Computed values

Cu3In3Pt2Sn2Zr5 [C2, monoclinic] by HSE06 => calculated direct gap E_g^dir 0.44 eV, calculated SOC-corrected band gap 0.24 eV
LiLa2TaO6 [P21/c] by HSE06 => calculated direct gap E_g^dir 5.64 eV, calculated SOC-corrected band gap 5.62 eV, calculated smallest same-k valence-to-conduction gap with SOC 5.62 eV
CuBS2 [P-1] by r2SCAN => calculated direct gap E_g^dir 1.35 eV; vs measured: CuBS2 (I-42d): band gap 3.61 eV (powder, UV-Vis diffuse reflectance)
Y3InO6 [R-3] by HSEsol => calculated direct gap E_g^dir 5.41 eV, ρ 5.64 g/cc, formation energy ΔE_cp relative to the most competing phases 8 meV per atom; vs measured: Y1.5In0.5O3 (alloy, Ia-3): band gap 4.7 eV (film, UV-vis transmission)
TlBa2MnCl8 [P-1] by HSE06 => calculated direct gap E_g^dir 1.84 eV, calculated SOC-corrected band gap 1.82 eV
AgCsMnTe2 [Cmme, orthorhombic] by HSE06 => calculated direct gap E_g^dir 2.77 eV, calculated SOC-corrected band gap 2.56 eV
CuInTe2 [Pmn2_1, orthorhombic] by HSE06 => calculated direct gap E_g^dir 0.36 eV, calculated SOC-corrected band gap 0.24 eV, calculated smallest same-k valence-to-conduction gap with SOC 0.24 eV; vs measured: CuInTe2 (I-42d): band gap 1.0 eV; CuInTe2 (chalcopyrite, I-42d): band gap 0.95 eV (298 K)
C12H10Na2O6P2 [C2/c, monoclinic] by HSE06 => calculated direct gap E_g^dir 4.03 eV, calculated SOC-corrected band gap 4.01 eV
B3H12N2Rb [P2_1/c, monoclinic] by HSE06 => calculated direct gap E_g^dir 7.54 eV, calculated SOC-corrected band gap 7.51 eV
CsTl2VBr8 [P2/m] by HSE06 => calculated direct gap E_g^dir 0.20 eV, calculated SOC-corrected band gap 0.19 eV
cubic double perovskite AlO6Sr2Ta by HSE06 => calculated direct gap E_g^dir 5.23 eV, calculated SOC-corrected band gap 5.13 eV
CuLuRaSe3 [Cmcm, orthorhombic] by r²SCAN+rVV10 => calculated direct gap E_g^dir 1.42 eV, calculated SOC-corrected band gap 1.15 eV
Cr3FeO8Zn2 [R-3m, rhombohedral] by HSE06 => calculated direct gap E_g^dir 3.37 eV
C15H18Cl2O3 [P-1, triclinic] by HSE06 => calculated direct gap E_g^dir 5.20 eV, calculated SOC-corrected band gap 5.17 eV
CaMnO6SrTi [Pma2, orthorhombic] by r²SCAN+U => calculated direct gap E_g^dir 1.03 eV
pyrite-type MgTe2 [Pa-3] by GW (G0W0@r²SCAN) => calculated direct gap E_g^dir 2.18 eV, quasiparticle residue at the top of the valence band 0.77, renormalisation factor Z at the conduction-band minimum 0.77, calculated SOC-corrected band gap 2.10 eV, calculated smallest same-k valence-to-conduction gap with SOC 2.10 eV
CuITe2 [P2_1/c, monoclinic] by HSE06 => calculated direct gap E_g^dir 1.59 eV, calculated SOC-corrected band gap 1.38 eV, calculated smallest same-k valence-to-conduction gap with SOC 1.48 eV; vs measured: optical gap 1.2 eV (single crystal, 298 K, spectral reflectance)
C6H13O3P [P2_1/m, monoclinic] by HSE06 => calculated direct gap E_g^dir 7.59 eV, calculated SOC-corrected band gap 7.40 eV
GaTe [R-3m, rhombohedral] by HSE06 => calculated direct gap E_g^dir 1.24 eV, calculated SOC-corrected band gap 0.69 eV, calculated smallest same-k valence-to-conduction gap with SOC 1.14 eV; vs measured: GaTe (P63/mmc): smallest direct gap 1.45 eV (film, optical transmission); GaTe (layered, C2/m): band gap 1.66 eV (300 K)
CeRb2Se4Y [P2/m, monoclinic] by HSE06 => calculated direct gap E_g^dir 2.88 eV
MoN2 [P-6m2, hexagonal] by GW (G0W0@r²SCAN) => calculated direct gap E_g^dir 1.64 eV, quasiparticle residue at the top of the valence band 0.77, renormalisation factor Z at the conduction-band minimum 0.77, calculated SOC-corrected band gap 1.22 eV, calculated smallest same-k valence-to-conduction gap with SOC 1.63 eV
BrCa2N [R-3m, rhombohedral] by HSE06 => calculated direct gap E_g^dir 3.55 eV, calculated SOC-corrected band gap 3.55 eV
orthorhombic perovskite InLaO3, on the r2SCAN structure by HSE06 => calculated direct gap E_g^dir 4.31 eV
B3NO6 [C2] by HSE06 => calculated direct gap E_g^dir 2.97 eV
Na3Ho3HfS8 [R-3m] by HSE06 (remark: 4f levels left out) => calculated direct gap E_g^dir 2.86 eV, calculated SOC-corrected band gap 2.79 eV, calculated smallest same-k valence-to-conduction gap with SOC 2.79 eV
Cl6Sn2V [P2_1/c, monoclinic] by HSE06 => calculated direct gap E_g^dir 2.95 eV, calculated SOC-corrected band gap 2.86 eV
Ag2CuFeO4 [P2/m, monoclinic] by HSE06 => calculated direct gap E_g^dir 1.39 eV
CdBeTe2 [I-42d] by HSE06+D3 => calculated direct gap E_g^dir 2.67 eV, calculated SOC-corrected band gap 2.35 eV, ρ 5.89 g/cc, formation energy ΔE_cp relative to the most competing phases 18 meV per atom
CuNaNpTe3 [Cmcm, orthorhombic] by HSE06 => calculated direct gap E_g^dir 1.25 eV
Cs2I4O11 [P1, triclinic] by HSE06 => calculated direct gap E_g^dir 4.24 eV, calculated SOC-corrected band gap 4.15 eV, ρ 4.57 g/cc, formation energy ΔE_cp relative to the most competing phases 35 meV per atom
CsNO3 [R3m, rhombohedral] by HSE06 => calculated direct gap E_g^dir 5.27 eV
K2NpS6Y2 [C2/m, monoclinic] by r²SCAN+rVV10 => calculated direct gap E_g^dir 1.52 eV, calculated SOC-corrected band gap 1.36 eV